Simulation summary

[HSE06] ZrTe2 [P2_1/m]: computed lowest direct bandgap = 0.955 eV
[HSE06] MgHg2Zn3Te6 [Pmm2], under 4 GPa: computed lowest direct bandgap = 1.610 eV, orientationally averaged effective hole mass (harmonic average) = 0.240 m_0
[HSE12s] diamond (C), uniaxial [111] strain of +2.4%: computed lowest direct bandgap = 6.579 eV [experiment: C (Fd-3m): smallest direct gap = 7.06 eV (extrapolated to 0 K, by spectroscopic ellipsometry, on type IIa diamond, or 7.14 eV by another analysis of the spectra)]
[optPBE-vdW] ceria (CeO2), ε_biax = +1.5% in the (111) plane: computed lowest direct bandgap = 1.840 eV [experiment: unstrained CeO2 (cubic fluorite, Fm-3m): smallest direct gap = 3.27 eV (powder, UV-vis absorption)]
[TASK] Ca3PbS4 [P4/mmm]: computed lowest direct bandgap = 2.143 eV
[LDA] ordered InSe0.5S0.5 [P2/m]: computed lowest direct bandgap = 1.130 eV
[r²SCAN0] In4PAs2Sb [P-42m] (remark: doubtful: the run may have ended in a false, metastable or unconverged electronic or spin state): computed lowest direct bandgap = 0.221 eV
[PBEsol] Pb2La2ZnW2O12 [R-3]: computed lowest direct bandgap = 2.721 eV
[HSE06] Al2NP(11-20) surface [R3m], film thickness 3.5 Å: computed lowest direct bandgap = 3.822 eV
[revPBE0] ordered Mg0.4Zn0.6S0.6Te0.4 [R3m], in the unit cell of Cd2Zn3S3Te2: computed lowest direct bandgap = 1.942 eV
[HSE06] SnSi2 [I41/amd], +0.8% biaxial strain in the (110) plane: computed lowest direct bandgap = 0.602 eV
[HSE12s] CsAgC2 [P4_2/mmc]: computed lowest direct bandgap = 3.567 eV, median energy of optical excitations = 8.223 eV
[HSE06] BeZnGe2As4 [I-4], +1% uniaxial strain along [110], other dimensions held: computed lowest direct bandgap = 1.494 eV, E(ε) − E(0) = 0.957 meV/atom, axial stress under uniaxial loading (tensile positive) = 1.431 GPa
[r²SCANh] ZnTe [P6_422]: computed lowest direct bandgap = 1.429 eV [experiment: ZnTe (cubic, F-43m): band gap = 2.2 eV (298 K)]
[r2SCAN] ordered In0.375Ga0.5Al0.125N [Pm]: computed lowest direct bandgap = 1.146 eV
[HSE06] ordered Sr0.5Ca0.5Cu2O2 [I-4m2], +6.75% [100]/[001] shear strain (remark: doubtful: the cells may differ in a second way, such as a distortion that only some of them made, so their differences needn't come from the stated change): computed lowest direct bandgap = 2.950 eV, orientationally averaged effective hole mass (harmonic average) = 3.462 m_0, E(ε) − E(0) = 4.987 meV/atom, shear stress = 2.095 GPa
[HSEsol+SOC] BaHOBr [P6_3mc], in the unit cell of SrHOBr: computed lowest direct bandgap = 6.075 eV
[LDA] Pb2BiNbO6 [C2/m]: computed lowest direct bandgap = 1.744 eV
[HSE06] ordered In0.5Ga0.5As0.25Sb0.75(11-20) surface [P3m1], film thickness 4.4 Å: computed lowest direct bandgap = 2.057 eV
[r²SCAN+D3(BJ)-ATM+SOC] Rb2SCl4IBr [I4mm]: computed lowest direct bandgap = 1.657 eV
[PBEsol] CdAlSiN3 [P21]: computed lowest direct bandgap = 2.865 eV
[HSE06] K2NaGeOF5 [I4mm], +2.25% biaxial strain in (110), no Poisson relaxation: computed lowest direct bandgap = 5.232 eV, orientationally averaged effective hole mass (harmonic average) = 3.165 m_0, E(ε) − E(0) = 2.832 meV/atom, mean in-plane stress (negative in compression) = 1.773 GPa
[PBEsol] BaSb2Al2O7 [R32], uniaxial [11-20] strain of -1.2%: computed lowest direct bandgap = 3.452 eV
[SCAN] K2TiPoO6 [Fm-3m]: computed lowest direct bandgap = 0.268 eV